With r2SCAN meta-GGA, we obtain for a (001)-oriented surface of Bi2WO6 [C2/m, no. 12] (Bi-terminated, with O beneath) a displacement of surface bismuth atoms away from the middle of the slab of -0.29 Å.

Calculations on Re vacancy in TlRe3Se4Cl2 [P-1] (site 2i at 0.28 0.42 0.02) with r2SCAN+rVV10 with HSE06 band edges yield a full width at half maximum of the emission band at room temperature for hole capture at charge -2 of 0.29 eV.

With r2SCAN meta-GGA, we obtain for Pr3Si2O7Cl3 [P21] a frequency of the most intense IR-active phonon of 925 cm^-1, an integrated molar absorption coefficient of the strongest IR band of 982 km/mol, an IR intensity summed over all modes of 10031 km/mol and a highest polar longitudinal optical phonon frequency of 1087 cm^-1.

With evGW@r2SCAN, we obtain for Bi2SSe2 [C2/m, no. 12] (at a pressure of 0.5 GPa) a calculated E_g (direct) of 1.546 eV.

Calculations on La3AlO [Pm-3m] with r2SCAN meta-GGA yield an intermediate-to-maximum principal plasma frequency ratio of 1, a solar absorption efficiency of a flat surface of 40 %, a visible light transmission (VLT) at 200 nm film thickness of 0.00 %, a plasmonic quality factor −ε_1/ε_2 at 555 nm of 0.41, an optical reflectivity at a wavelength of 555 nm of 59 % and a ΔR between polarizations at 555 nm of 0 points.

With GGA-PBEsol, we obtain for Ag2Au2SnPbO4 [C2] (+1% biaxial strain in the (001) plane, other dimensions held) (remark: doubtful) a mean high-frequency relative permittivity of 9.404 and a long-wavelength index of refraction (isotropic average) of 3.067.

Calculations on MnNi2Al3 [P4/mmm] with r2SCAN meta-GGA yield a Mn magnetic moment of 3.11 μB.

Calculations on InTeS [P2_1, no. 4] (temperature: 900, bands: hse06, carriers: electrons, doping: 19) with AMSET without the carriers' screening of phonons (r2SCAN's bands fitted to HSE06's, with spin-orbit coupling) yield a μ_e (AMSET, 900 K) of 7 cm² V⁻¹ s⁻¹, an AMSET electron mobility along the second-best axis at 900 K of 6 cm² V⁻¹ s⁻¹, a polar optical phonon (POP) fraction of intrinsic electron scattering at 900 K of 95 %, a 1/τ_POP (electrons, pure crystal, 900 K) of 291.9 per ps, an electron drift mobility μ computed using AMSET at a carrier density of 10¹⁹ cm⁻³ and 900 K of 6 cm² V⁻¹ s⁻¹ and an electrical conductivity at an electron concentration of 10¹⁹ cm⁻³ and 900 K (AMSET) of 10 S/cm.

With r2SCAN meta-GGA, we obtain for Ta4Nb2C5 [C2/m, no. 12] a Ta-5d N(E_F) per eV per Ta atom of 0.45, a Nb-4d N(E_F) per eV per Nb atom of 0.53 and a C-2p N(E_F) per eV per C atom of 0.12.

Calculations on mitrofanovite Pt3Te4 [R-3m] with r2SCAN+rVV10 yield an interband contribution to ε_2 at 0.5 eV of 32, an interband contribution to ε_2 at 0.75 eV of 48, an interband contribution to ε_2 at 1 eV of 41, an interband contribution to ε_2 at 1.25 eV of 49, an interband contribution to ε_2 at 1.5 eV of 35 and an interband contribution to ε_2 at 2 eV of 27.

Calculations on MgZnO2 [R3m, no. 160] ((0001)-plane biaxial strain: +1%) with DFT-LDA (remark: doubtful) yield an orientationally averaged effective hole mass (harmonic average) of 0.719 mₑ.

With r2SCAN meta-GGA, we obtain for ThPt2Si2 [P4/nmm, no. 129] a bulk resistivity times mean free path along the axis where the product is largest of 62.6 ×10⁻¹⁶ Ω m².

With r2SCAN+U, we obtain for V9Sb7O32 [P-1, no. 2] a net magnetic moment μ of 0.0 μB/atom.

Calculations on a neutral missing tellurium atom in 1T-ZrTe2 [P-3m1, no. 164] (μ_Te at the Te-rich limit) with r2SCAN+rVV10 yield a defect formation enthalpy ΔH_f of 2.8 eV.

Calculations on Mn(PF6)2 [P-1, no. 2] with r2SCAN+U+rVV10 yield a Mn 3d orbital occupancy per atom of 5.1, a manganese 3d band centre (filled states only, valence band top at zero) of -1.23 eV, a P 3p orbital occupancy per atom of 0.8, a phosphorus 3p band centre (filled states only, valence band top at zero) of -6.96 eV, a F 2p orbital occupancy per atom of 5.6 and a fluorine 2p band centre (filled states only, valence band top at zero) of -3.80 eV.

Calculations on Li4RuH6 [R-3c, no. 167] with r2SCAN meta-GGA yield a Ru–H nearest-neighbor distance of 1.71 Å and a Li–H nearest-neighbor distance of 2.03 Å.

With r2SCAN+rVV10 with HSE06 band edges, we obtain for bismuth on the tin site in BiSnBS4 [P2_1, no. 4] (remark: further charges may be stable) a (-/+) transition level above the valence band of 1.54 eV and a (-/+) transition level below the conduction band of 0.51 eV.

With r2SCAN+U, we obtain for CrVO4-type VPO4 [Cmcm, no. 63] a formation energy per atom of -2.6 eV/atom.

Calculations on a hydrogen interstitial in LaAlO3 glass (mean of the individual site values) with HSE06 hybrid DFT (remark: this method missed its lab check; a learned potential made the glass) yield an ε_vert(0→+1) − E_VBM of 3.42 eV, a vertical charge transition level below the CBM, charge 0 to +1 of 1.84 eV, an ε_vert(-1→0) − E_VBM of 0.30 eV and a vertical charge transition level below the CBM, charge -1 to 0 of 4.98 eV.

Calculations on KBr2Cl [Cm] with HSE06 hybrid DFT yield a calculated direct gap E_g^dir of 3.49 eV, a calculated band gap with SOC of 3.02 eV and a calculated SOC-corrected minimum direct gap of 3.40 eV.

With r2SCAN meta-GGA, we obtain for HfRuRhGe [I-4m2, no. 119] a mean Hf Bader volume of 11.9 Å³, a mean Ru Bader volume of 17.3 Å³, a mean Rh Bader volume of 17.1 Å³ and a mean Ge Bader volume of 14.5 Å³.

With DD-RSH-CAM, we obtain for lead replacing bismuth in TbBi2O4Br [P4/mmm, no. 123] (remark: 4f levels left out) a (0/+) donor level above the valence band of 0.58 eV, a (0/+) donor level below the conduction band of 2.26 eV, a (-/0) acceptor level above the valence band of 0.87 eV and a (-/0) acceptor level below the conduction band of 1.97 eV.

With r2SCAN+rVV10, we obtain for Ca3Pb2Sn4 [Cmmm] a net magnetic moment μ of 0.0 μB/atom.

Calculations on K3CuPd2F9 [C2/m, no. 12] with r2SCAN meta-GGA yield a calculated band-gap energy of 0.9 eV.

With r2SCAN meta-GGA, we obtain for TiV4Ga [Cmmm, no. 65] an interband contribution to ε_2 at 3 eV of 25 and an interband contribution to ε_2 at 5 eV of 9.6.

Calculations on SrBiIn2O6 [R3] with r2SCAN meta-GGA yield an E_hull of 75 meV per atom, a cohesive energy (E_coh) of 4.45 eV/atom, a volumetric mass density of 7.24 g/cm³ and a formation enthalpy with spin-orbit coupling of -1.809 eV/atom.

Calculations on Au2Al [Pnma, no. 62] with r2SCAN meta-GGA yield a mean imaginary dielectric constant ε₂ due to interband transitions at wavelengths of 800 to 2500 nm of 45.

With HSE06 hybrid DFT, we obtain for CuNbO3 [R-3, no. 148] a calculated E_g (direct) of 2.299 eV and a 50th-percentile optical transition energy of 3.862 eV. Experiment gives CuNbO3 (C2/m) a smallest direct gap of 2.09 eV (powder, diffuse reflectance).

With r2SCAN+rVV10, we obtain for monazite NdPO4(010) grown on fluorite CaF2(110), fit 2 a work of separation per unit area of 0.651 J/m², a shortest distance across the interface of 2.28 Å and an interface dipole of 1.16 eV.

Calculations on ZnMnCrS4 [Imma, no. 74] with r2SCAN meta-GGA yield an incompressibility of 89 GPa.

Calculations on a missing aluminum atom in TiFeIrAl [F-43m, no. 216] (growth conditions most conducive to defect formation) with r2SCAN with HSE06 band edges yield a defect formation energy with E_F halfway between the VBM and CBM of 2.65 eV.

Calculations on AlB2-type HfB2 [P6/mmm, no. 191] (at 300 kelvin) with r2SCAN meta-GGA (remark: metallic, and in good metals electrons carry most of the heat; the lattice part leaves out scattering by electrons, so may be too high) yield an electronic thermal conductivity from the Wiedemann–Franz law at room temperature of 140 W/m·K, a phonon thermal conductivity of 100 W/m·K, a κ_lat without phonon-isotope scattering of 130 W/m·K, a phonon thermal conductivity κ_ph in grains of size 100 nm of 34 W/m·K, a lattice thermal diffusivity (D_lat) of 39 mm²/s, an isochoric heat capacity Cv of 2.70 MJ/(m³ K) and a heat-capacity-weighted anharmonic phonon linewidth as a percentage of frequency of 0.23. In experiments on it, the thermal conductivity is 100 W/(m K) (hexagonal, ceramic, 298 K).